At the r2SCAN level, tetragonal Y2TaNbSn2 [P-4m2, #115] ([110]–[001] shear strain: +3%) shows a density of states within about 0.2 eV of the Fermi level of 0.971 states/eV per atom, an energy relative to the unstrained cell of 3.396 meV/atom and a shear stress of 1.526 GPa.
At the PBEsol level, rhombohedral In3Ga3PAs5 [R3, #146] (ε_[0001] = -1%, uniaxial) shows a theoretical band gap of 0.0 eV.
At the r2SCAN level, monoclinic Li2GaAlSi2O8·2H2O [P2_1, #4] shows a quadrupole coupling size (Al) of 2.55 MHz and a highest NQR line (Al) of 0.746 MHz.
According to r2SCAN, hexagonal NaCm3SiS7 [P6_3, #173] has a mean Bader charge (Na) of 0.82 e, a mean Bader charge (Cm) of 1.90 e, a mean Bader charge (Si) of 2.71 e and a mean Bader charge (S) of -1.32 e.
At the r2SCAN level, hexagonal CaIrO3 [P6_322, #182] shows a reflectance (450 nm) of 16 %, a reflectance (550 nm) of 11 %, a reflectance (633 nm) of 23 % and a reflectance (650 nm) of 29 %.
At the LAK level, MoPt [Pmma] shows a formation energy of -0.3 eV per atom.
According to r2SCAN, Cr2B [I4/mcm] has a states at the Fermi level per eV per atom of its element (Cr 3d) of 0.98 and a states at the Fermi level per eV per atom of its element (B 2p) of 0.064.
According to r2SCAN, tetragonal PrIr4B4 [P4_2/n, #86] has a mean Bader charge (Pr) of 1.75 e, a mean Bader charge (Ir) of -0.59 e and a mean Bader charge (B) of 0.15 e.
According to r2SCAN, monoclinic PrCuSe2 [P2_1/c, #14] has a mean Bader charge (Pr) of 1.87 e, a mean Bader charge (Cu) of 0.34 e and a mean Bader charge (Se) of -1.10 e.
According to v2-sregTM, tetragonal WGe2 [I4/mmm, #139] (ε_[110] = +1%, uniaxial) has a density of states within about 0.2 eV of the Fermi level of 0.236 states/eV per atom and a mean Fermi velocity of 4.376 10⁵ m/s.
According to r²SCAN+rVV10, orthorhombic NiPTe [Pbcn, #60] has a field gradient Vzz (Te) of 29.5 ×10²¹ V/m² and a field gradient's asymmetry (Te) of 0.86.
At the r²SCAN+rVV10 level, 2H-WTe2 [P63/mmc] shows a shear modulus of 32.5 GPa, a Young's modulus of 76.9 GPa, a Poisson ratio of 0.18, a density of 9.46 g/cm³, a hydrostatic bulk modulus of 34.1 GPa and a universal anisotropy index of 2.1. In experiments on WTe2 (Pmn21), the Young's modulus is 149.1 GPa (monolayer). In experiments on WTe2 (orthorhombic, Pmn21), the density is 9.43 g/cm³ (298 K).
At the r²SCAN + SOC level, monoclinic Na2Cu2MnSe4 [C2/m, #12] shows a magnetic anisotropy constant of 0.54 MJ/m³, a magnetic anisotropy energy of 0.61 meV per magnetic atom, a magnetic anisotropy field of 5.7 T, a magnetic hardness parameter of 3.47, a bound on the energy product of 11 kJ/m³ and a spin magnetisation of 0.24 T.
At the SG4 level, trigonal Al6AsN5 [P31m, #157] shows a volume of 12 Å³ per atom.
According to r2SCAN, orthorhombic Na2BO2(OH) [Pnma, #62] (at 300 kelvin) has an isochoric heat capacity of 2.48 MJ/(m³ K).
At the PBEsol level, Sc4SnC2Se [P-6m2] shows a phonon-limited resistivity at 300 K of 33 μΩ cm.
At the r²SCAN+rVV10 level, Cmcm Hf3AlN(001) on Fm-3m KH(100) (remark: this method failed a lab check: work of separation) shows a work of separation of 0.785 J/m².
At the r2SCAN level, CaMn2Bi2 [P-3m1] shows a largest atomic moment of 4.33 μB, a magnetisation of 0.00 T and a lead of parallel spins over the best other order of -206 meV per magnetic atom. Experiment gives it an ordered moment of 3.85 μB (trigonal CaAl2Si2-type, for Mn, neutron diffraction).
According to SevenNet-0 (machine-learned potential), Cr2HfZrTa2C6 [Pmm2] (1 + 1 superlattice) has a bulk modulus of 253 GPa.
According to r2SCAN, LuScTe [P4/nmm] has a density of 8.057 g/cm³, a mean distance to the nearest neighbour of 3.006 Å, a lattice constant a of 4.167 Å, a lattice constant c of 8.249 Å and a mean distance from the Lu site to its 5 nearest neighbours of 3.067 Å.
According to r2SCAN, cubic Mg5Pt10Si16 [F-43m, #216] has a formation energy of -0.6 eV per atom.
At the HSE06 level, Na3HoSc2Se6 [C2/m] (remark: 4f levels left out) shows a theoretical least direct gap of 2.97 eV.
According to r2SCAN, tetragonal RuPd4Pt5 [P4/mmm, #123] has a sizes of spin moments (with spin-orbit coupling, Pd) of 0.00 μB and a sizes of spin moments (with spin-orbit coupling, Pt) of 0.00 μB.
At the r2SCAN level, orthorhombic Ca3Pd2Pt [Cmmm, #65] shows a resistivity times mean free path along worst axis of 26.3 ×10⁻¹⁶ Ω m².
At the r2SCAN level, monoclinic Sb2TeSe2 [C2/m, #12] shows a magnetic moment of 0.0 μB per atom.
At the PBEsol level, trigonal La2O3 [P-3m1, #164] (pressurized to 8 GPa) shows a volume of 15 Å³ per atom. In experiments on La2O3 (Ia-3) at ambient pressure, the volume is 18.62 Å³/atom (diffraction).
At the PET-OMAD-S (machine-learned potential) level, NaCl-type CsF (+1.6% strain along [001], no Poisson relaxation) shows an energy relative to the unstrained cell of 0.931 meV/atom and a uniaxial stress, positive in tension of 0.676 GPa.
According to r2SCAN, a hole trapped by its own lattice distortion in tetragonal MgAl2SiN4 [I-42m, #121] has a trapping energy of 0.37 eV, a level above valence band of 1.10 eV and a distortion energy of 0.73 eV.
At the r²SCAN+rVV10 level, orthorhombic AuAg4In [Cmmm, #65] shows a volume of 18 Å³ per atom.
According to r2SCAN, rhombohedral Mg4CdSe5 [R3m, #160] has a magnetic moment of 0.0 μB per atom.
According to PBEsol, the (1 0 0) surface of tetragonal Ag2CuInS4 [I-4, #82] (5.6 Å thin film) has a surface electron affinity of 4.4 eV.
At the LDA level, trigonal Zr2WMo3N6 [P312, #149] shows a density of states within about 0.4 eV of the Fermi level of 0.338 states/eV per atom.